r²SCAN gives AsRu5Sc6 in Immm a real dielectric function ε1(633 nm) of 1.1 and an ε2 at 633 nm of 14. r2SCAN+U predicts that CsSrNpCl6 in P-31c has an E_form of -2.51 eV per atom. r2SCAN+rVV10 gives Lu(OH)2Cl in P21/m a specific heat at constant volume at 298 K of 0.401 J g⁻¹ K⁻¹. r²SCAN gives IrPY in P213 a real dielectric function ε1(633 nm) of 9.6 and an ε2 at 633 nm of 21. SCAN predicts that the (010) facet of Bi2SeTe2 in P21/m (10.8-Å-thick slab) (remark: doubtful: the cell's symmetry or starting geometry may have kept it from a lower structure) has a theoretical band gap of 0.34 eV. In experiments on Bi2SeTe2 (R-3m), the band gap is 0.3 eV (n-type). r²SCAN predicts that CuDySn in P63mc has a bulk elastic modulus of 86 GPa. r2SCAN-L predicts that Se4Ti3 in C2/m (remark: doubtful) has a net spin moment of 0.03 μ_B/atom. r²SCAN gives hexagonal La2O3 in P-3m1 (+0.75% uniaxial strain along [1-100]) (remark: without LO-TO splitting) a highest optical phonon frequency at Γ of 441 cm^-1. In experiments on unstrained La2O3 (P-3m1), the highest zone-centre phonon is 408 cm⁻¹ (single crystal, Raman spectroscopy). r²SCAN gives B2HfMn4 in Cmmm a 5d-projected electron count per Hf site in the occupied bands of 3.0, a mean energy of the filled hafnium 5d states measured from the Fermi level of -3.29 eV, a 3d-projected electron count per Mn site in the occupied bands of 5.7, a mean energy of the filled manganese 3d states measured from the Fermi level of -2.86 eV, a 2p-projected electron count per B site in the occupied bands of 2.8 and a mean energy of the filled boron 2p states measured from the Fermi level of -3.81 eV. r²SCAN predicts that Hg4SSeTe2 in R3m (on the lattice of Cd4SSeTe2) has a lowest zone-center optical phonon frequency (negative if imaginary) of 13.45 cm^-1. HSE gives Ga2S3 in Cmc21 a theoretical band gap of 2.66 eV. As measured, Ga2S3 (Cc) has a band gap of 3.4 eV. r2SCAN+rVV10 predicts that Na2TlNbSe4 in Fmm2 has a theoretical band gap of 1.68 eV. r²SCAN predicts that Al2Ca5P6 in Pbam (for T = 300 K) has a force from third-order IFCs as % of that from second-order IFCs at classical thermal displacements of 18, a 4ph percentage of the scattering rate of heat-carrying modes of 5 and a tunnelling contribution as a percentage of thermal conductivity of 8. r²SCAN gives Co5MoRuTa in Pmm2 an E_form of 0.03 eV per atom. r²SCAN predicts that N8O6P6Ra3 in P-3 has a convex hull distance ΔE_hull of 0.0 meV per atom, an energy of cohesion of 5.24 eV per atom, a crystallographic density Dx of 5.65 g/cm3 and a ΔEf with SOC of -1.755 eV per atom. r2SCAN+rVV10 gives Rb2P3(111) with an Au(111) overlayer a shortest distance across the interface of 2.46 Å and an interface dipole of 2.72 eV. r2SCAN+rVV10 gives C16H10Cl4O6Zn in P-1 a Vzz(Zn) of 2.70 ×10²¹ V/m², a (Vxx − Vyy)/Vzz at the Zn site of 0.72, a size of the Zn NMR quadrupolar coupling CQ of 7.97 MHz and a highest-frequency Zn NQR line of 2.21 MHz. GGA-PBEsol gives Al3In2P4Sb in R3m a lowest zone-center optical phonon frequency (negative if imaginary) of 40.23 cm^-1. r2SCAN + spin-orbit coupling gives mobile holes (h⁺) in tetragonal calcium tungstate a maximum PF/τ at 300 K of 18 ×10¹⁰ W/(m K² s), a maximum PF/τ at 600 K of 29 ×10¹⁰ W/(m K² s) and a maximum PF/τ at 900 K of 31 ×10¹⁰ W/(m K² s). r²SCAN gives Y5MgRh6 in Immm an interband ε2 at 3 eV of 8.9 and an interband ε2 at 5 eV of 11. HSE predicts that FeGe2MnSc in I-4m2 has a theoretical band gap of 0.00 eV. r²SCAN gives BGe3Mn5 in P63/mcm a 3d-projected electron count per Mn site in the occupied bands of 5.9, a mean energy of the filled manganese 3d states measured from the Fermi level of -2.59 eV, a 4s-projected electron count per Ge site in the occupied bands of 1.4, a mean energy of the filled germanium 4s states measured from the Fermi level of -9.82 eV, a 4p-projected electron count per Ge site in the occupied bands of 3.1 and a mean energy of the filled germanium 4p states measured from the Fermi level of -4.28 eV. r²SCAN predicts that AgSn2Te3 in P-3m1 has a bulk elastic modulus of 50 GPa. r²SCAN gives Sc2Rh5Ge in Pbam an E_form of -0.85 eV per atom. r2SCAN+rVV10 shifted to the HSE06 gap predicts that Li2ZrI6 in R-3 has a n∞ of 2.27, an electronic contribution to the dielectric constant of 5.16, a RI at 589 nm of 2.50, a long-wavelength birefringence of 0.011, an optical anisotropy Δn (589 nm) of 0.003 and a direct absorption onset at α = 1 μm⁻¹ of 2.67 eV. r²SCAN predicts that CrCoRh2 in Pmmm has a mean net atomic charge of Cr from Bader analysis of 0.90 e, a mean net atomic charge of Co from Bader analysis of 0.33 e and a mean net atomic charge of Rh from Bader analysis of -0.62 e. r²SCAN gives CaN4P2 in Cc (for T = 600 K) a force from third-order IFCs as % of that from second-order IFCs at classical thermal displacements of 16, a 4ph percentage of the scattering rate of heat-carrying modes of 13 and a tunnelling contribution as a percentage of thermal conductivity of 16. r2SCAN+rVV10 and r2SCAN predicts that Cl4ErNa in P2/c has an electron Fröhlich coupling constant of 5.94, a hole Fröhlich parameter αh of 13.2 and a mean longitudinal optical phonon energy of 27 meV. r²SCAN predicts that Zr2Pt4Al3 in Cmce has a minimum Pt–Al interatomic distance of 2.47 Å and a minimum Zr–Pt interatomic distance of 2.97 Å. r²SCAN predicts that KErMo2O8 in Pbcn has a 2p-projected electron count per O site in the occupied bands of 4.8 and a centre of gravity of the occupied O 2p states with respect to the top of the valence band of -2.07 eV. r2SCAN+rVV10 gives amorphous Si oxynitride with 37% N (remark: a learned potential made the glass) a dielectric constant (electronic part) of 2.88 and a total static dielectric constant of 5.67. r²SCAN gives Ga2PdY in Cmcm a root mean square displacement (RMSD) of Y along the crystallographic a axis at 298 K of 0.080 Å, an RMS atomic displacement (Y, b axis, 298 K) of 0.081 Å, a u_rms of Y along c at 298 K of 0.086 Å, a root mean square displacement (RMSD) of Pd along the crystallographic a axis at 298 K of 0.078 Å, an RMS atomic displacement (Pd, b axis, 298 K) of 0.081 Å and a u_rms of Pd along c at 298 K of 0.091 Å.